DFT results

K₄MnNp₃O₁₂ (Im3̄m) / r2SCAN / conduction-band effective mass 2.50 m_0
CeTcSi (Pnma) / r2SCAN / ωp 2.32 eV / rms electron group velocity at EF 1.76 ×10⁵ m/s / product of electrical resistivity ρ and carrier mean free path λ 17.5 ×10⁻¹⁶ Ω m² / lowest free-carrier plasma energy 1.61 eV / maximum plasma energy ħω_p 2.71 eV / product of resistivity and electron mean free path along the most favourable axis 13.8 ×10⁻¹⁶ Ω m²
cubic CuI(110) with a CuAl(001) overlayer / r2SCAN+rVV10 / shortest nearest-neighbor distance across the interface 2.49 Å / interface dipole Δ -0.389 eV
Mg2ScNbO6 (R3), at 600 K / r2SCAN / phonon thermal conductivity in the a direction inside one 100 nm grain 3.5 W/m-K / lattice thermal conductivity along the b axis within a single 100 nm grain 3.5 W/m-K / grain-interior phonon thermal conductivity parallel to c at 100 nm grain size 3.4 W/m-K
calcium orthostannate (Ca₂SnO₄) (Pbam), Ca interstitial / r2SCAN with HSE06 band edges (remark: further charges may be stable) / luminescence band width at 300 K for capture of a hole by the defect with charge 0 0.63 eV
Rb₃NiO₃ (C2/m) / r2SCAN+U / heat of formation -1.28 eV per atom
olivine-type CaYbInS₄, at 300 kelvin / r2SCAN+rVV10 / 100 × F_cubic/F_harmonic at classical thermal displacements 21 / % of heat-carrying phonon scattering from 4ph processes 9 / 100 × κC/(κP + κC) 4
SrIn₂Ga₂ (I4/mmm) / r2SCAN / Sr 4d partial density of states at the Fermi level per eV per Sr atom 0.13 / In 5s partial density of states at the Fermi level per eV per In atom 0.064 / In 5p partial density of states at the Fermi level per eV per In atom 0.12 / Ga 4s partial density of states at the Fermi level per eV per Ga atom 0.032 / Ga 4p partial density of states at the Fermi level per eV per Ga atom 0.19
tetragonal thallium monosulfide (I4/mcm) / r2SCAN+rVV10 / energy above hull (E_hull) 0.0 meV per atom / cohesive energy of the solid 3.04 eV per atom / density 7.61 g/cc / formation enthalpy with spin-orbit coupling -0.283 eV per atom; vs experiment: density 7.62 g/cm³ (tetragonal), formation enthalpy -52.72 kJ/mol, or -0.2732 eV/atom (298 K)
(100) NiAu₂In surface (I4/mmm), 6.1 Å thick film / HISS (remark: doubtful: it includes the strain energy of another functional's geometry) / γ_surf 1.16 J m-2
CuBSe2 (C2/m), at 600 K / r2SCAN / 100 × F_cubic/F_harmonic at classical thermal displacements 27 / 100 × κC/(κP + κC) 20
AsI3 (R-3), at 300 K / r2SCAN+rVV10 / lattice thermal conductivity along the a axis 0.72 W/m-K / κph ∥ b 0.72 W/m-K / lattice thermal conductivity along the c axis 0.34 W/m-K
Li₄Ni₃Fe(PO₄)₄ (Pm), start: r²SCAN+U / spin-polarised G₀W₀@r2SCAN+U / G0W0 quasiparticle energy of the lowest unoccupied d level measured from EC (r2SCAN+U start) 0.00 eV
Cs₂ZnGe₃Te₈ (P2₁2₁2₁) / PBEsol / lattice parameter along the a axis 8.105 Å / length of lattice vector b 12.918 Å / c 18.635 Å; vs experiment: a = 8.134, b = 13.114, c = 18.826 Å (293 K, diffraction, on the paper's own axes)
La₂Ni₅Pt₅ (Pmmm) / r2SCAN / ωp 3.94 eV / rms electron group velocity at EF 3.87 ×10⁵ m/s / product of electrical resistivity ρ and carrier mean free path λ 14.2 ×10⁻¹⁶ Ω m² / lowest free-carrier plasma energy 3.21 eV / maximum plasma energy ħω_p 4.81 eV / product of resistivity and electron mean free path along the most favourable axis 9.85 ×10⁻¹⁶ Ω m²
CuSbAsO6 (C2/c) / r2SCAN+U / energy above hull (E_hull) 58 meV per atom / density 6.07 g/cc / formation enthalpy with spin-orbit coupling -1.309 eV per atom
TlSn₂VBr₈ (P1̄) / r2SCAN+U+rVV10 shifted to the HSE06 gap / zero-frequency electronic refractive index 2.19 / high-frequency relative permittivity 4.80 / index of refraction at 589 nm 2.36 / optical anisotropy Δn in the long-wavelength limit 0.129 / birefringence at 589 nm 0.221 / direct optical absorption onset E_onset at 1 μm⁻¹ 2.20 eV
RbMgAsCl₆ (P312) / r2SCAN / calculated electronic band gap 3.89 eV
Ba₅Pt₂In (Immm) / r2SCAN / Ba 5d partial density of states at the Fermi level per eV per Ba atom 0.85 / Pt 5d partial density of states at the Fermi level per eV per Pt atom 0.095 / In 5s partial density of states at the Fermi level per eV per In atom 0.046 / In 5p partial density of states at the Fermi level per eV per In atom 1.18
a-HfTiO₄ gate dielectric on InAlAs₂ / r2SCAN with hybrid band edges (remark: a learned potential made the glass; this method failed its lab check) / electron barrier from the semiconductor into the insulator 0.776 eV / hole barrier from the semiconductor into the insulator 2.992 eV
CsFeF3 (C2/c) / r2SCAN+U and HSE06 / max. polar LO freq. 464 1/cm
Ta₃O₇F (Cmmm) / r2SCAN / V/N 12.1 Å³ per atom
ordered Cd₀.₆Zn₀.₄S₀.₄Te₀.₆ (R3m) / r2SCAN / V/N 28.5 Å³ per atom
BaAu10Bi (Pmmm) / r2SCAN / real part ε1 of the complex permittivity for 633 nm light -6.5 / imaginary part of the relative permittivity at 633 nm 16